Compound & Symmetry & System & measured & Theory & Result \\
\hline
Hf2Zr2SSe7 & P3m1 & +3% biaxial strain in the (0001) plane & - & r2SCAN+rVV10 & lattice parameter a 3.867 Å; length of lattice vector c 24.26 Å; crystal density 5.944 g/cm3; average distance from each atom to its closest neighbor 2.683 Å; shortest center-to-vertex distance in the Hf coordination polyhedron 2.580 Å; longest center-to-vertex distance in the Hf coordination polyhedron 2.705 Å \\
RuNi6Cu & P4/mmm & - & - & DFT-r2SCAN & lattice parameter a 3.561 Å; length of lattice vector c 7.033 Å; crystal density 9.624 g/cm3; average distance from each atom to its closest neighbor 2.491 Å \\
Zr4N & Pm-3m & - & - & DFT-r2SCAN & lattice parameter a 4.563 Å; crystal density 6.621 g/cm3; average distance from each atom to its closest neighbor 2.471 Å \\
BaTiAs2O8 & P-3 & - & - & DFT-PBEsol & lattice parameter a 5.120 Å; length of lattice vector c 7.595 Å; crystal density 4.460 g/cm3; average distance from each atom to its closest neighbor 1.831 Å \\
Rb2CaCl2I2 & I4/mmm & at p = 1.5 GPa & - & DFT-r2SCAN & lattice parameter a 5.270 Å; length of lattice vector c 17.98 Å; crystal density 3.563 g/cm3; average distance from each atom to its closest neighbor 3.018 Å; shortest center-to-vertex distance in the Ca coordination polyhedron 2.635 Å; longest center-to-vertex distance in the Ca coordination polyhedron 2.635 Å \\
α-cobalt iodide & P-3m1 & - & a = 3.96, c = 6.65 Å (CdI2 type) & DFT-r2SCAN & lattice parameter a 4.044 Å; length of lattice vector c 6.913 Å \\
Bi2InSb3Te9 & P3m1 & - & - & r2SCAN+D3(BJ) & lattice parameter a 4.316 Å; length of lattice vector c 30.88 Å \\
NbPt8 & I4/mmm & - & - & DFT-r2SCAN & lattice parameter a 8.404 Å; length of lattice vector c 3.931 Å; crystal density 19.78 g/cm3; average distance from each atom to its closest neighbor 2.751 Å; shortest interatomic distance d_min 2.730 Å \\
AgInSe2 (silver indium diselenide) & P3m1 & P_Se (next to 3 Ag and 1 In), substituted fraction x = 1/18 & - & DFT-r2SCAN & lattice parameter a 4.293 Å; length of lattice vector c 7.049 Å; avg. dopant–NN distance (4 neighbors) 2.392 Å; relative change in volume per atom -0.936 % \\
NbMo2Se4Te2 & P3m1 & - & - & r2SCAN+rVV10 & lattice parameter a 3.436 Å; length of lattice vector c 20.66 Å; crystal density 6.727 g/cm3; average distance from each atom to its closest neighbor 2.621 Å \\
bismoclite (bismuth chloride oxide) & - & - & a = 3.898, c = 7.395 Å (tetragonal) & DFT-PBE & lattice parameter a 3.911 Å; length of lattice vector c 8.156 Å \\
LiSO3F (lithium fluorosulfonate) & C2/m & (001) in-plane biaxial strain of -1.5% & LiSO3F (C2/m): a = 8.54, b = 7.62, c = 4.98 Å (crystal structure determination, on the paper's own axes) & r2SCAN+D3(BJ) & lattice parameter a 8.315 Å; cell parameter along the b axis 7.363 Å; length of lattice vector c 4.727 Å; crystal density 2.434 g/cm3; average distance from each atom to its closest neighbor 1.535 Å; shortest center-to-vertex distance in the F coordination polyhedron 1.570 Å \\